Simulation summary

In2Ga3P4Sb in Cm, +2.4% uniaxial strain along [010] by r2SCAN0 -> computed Eg^dir 2.308 eV
2H-carborundum, +3% shear, axes [11̄00] and [0001] by HSE06 hybrid DFT -> computed Eg^dir 5.117 eV; vs experiment: unstrained SiC (3C, F-43m): smallest direct gap = 6.0 eV (298 K)
rhombohedral MgHgO₂ in #166 by DD-RSH-CAM -> computed Eg^dir 4.697 eV
Ga4AlInN6 in Cmmm, +1.6% uniaxial strain along [001] by GLLB-SC -> computed Eg^dir 2.363 eV
orthorhombic bismuth orthophosphate in #63, under an applied pressure of 2 GPa by HSE06 hybrid DFT -> computed Eg^dir 5.495 eV
trigonal CsLiGeF₆ in #149, (0001) plane strained biaxially by +3% by HISS -> computed Eg^dir 9.627 eV, strain-induced change in total energy 4.584 meV per atom, ⟨σ∥⟩ (tension positive) 1.372 GPa
monoclinic NaIn₂GaI₄ in #10, uniaxially strained by -0.75% along [001] by DFT (PBEsol) -> computed Eg^dir 1.055 eV
monoclinic C₅H₄N₂O₂ in #11, under an applied pressure of 2 GPa by r2SCAN+D3(BJ) -> computed Eg^dir 3.010 eV
W₂S₂SeTe, 2D sheet by DFT (PBEsol) -> computed Eg^dir 1.494 eV
Ga2BN3 in Imm2, at 2.5 GPa by HSE06 hybrid DFT -> computed Eg^dir 4.177 eV, hole effective mass mh* harmonically averaged over directions 0.494 m₀
monoclinic AgMgCuSe₂ in #13 by HSE06 hybrid DFT -> computed Eg^dir 2.546 eV, hole effective mass mh* harmonically averaged over directions 0.573 m₀
SrPbSnO4 in Cmcm by evGW0@PBEsol -> computed Eg^dir 4.012 eV
monoclinic CuCdAlSe₃ in #8 by B3LYP -> computed Eg^dir 1.711 eV
trigonal magnesium telluride in #164 by HSE06+D3(BJ) -> computed Eg^dir 2.445 eV; vs experiment: MgTe (F-43m): band gap = 3.6 eV
Ag2AlF5, (010) film, about 14 Å thick (on the ordered crystal's own axes), with H for the outermost F by r2SCAN meta-GGA -> computed Eg^dir 1.782 eV
tetragonal trilithium niobate in #139 by TM -> computed Eg^dir 1.256 eV
rhombohedral BiWN₃ in #161 by DFT (PBEsol) -> computed Eg^dir 1.266 eV
HfSeH2 in R3m by HSE06 hybrid DFT -> computed Eg^dir 1.304 eV
rutile tin(IV) oxide, (100) plane strained biaxially by +1% by LC-ωPBE -> computed Eg^dir 8.303 eV; vs experiment: SnO2 (P42/mnm): band gap = 3.6 eV (n-type)
trigonal Y₃Sc₂AlN₆ in #156 by HSE06 hybrid DFT -> computed Eg^dir 1.816 eV
orthorhombic AgInC₄P₂N₂ in #35 by DD-PBE0 -> computed Eg^dir 6.041 eV
cubic TiIrZnAl in #216, uniaxially strained by -2% along [111] by rSCAN -> computed Eg^dir 1.053 eV
cadmoselite (cadmium(II) selenide), (112̄0) plane strained biaxially by -1.5% by DFT (PBEsol) -> computed Eg^dir 0.537 eV; vs experiment: unstrained CdSe (hexagonal, P63mc): band gap = 1.7 eV
zinc-blende SiGe, (110) plane strained biaxially by +1.2% by HLE17 -> computed Eg^dir 1.329 eV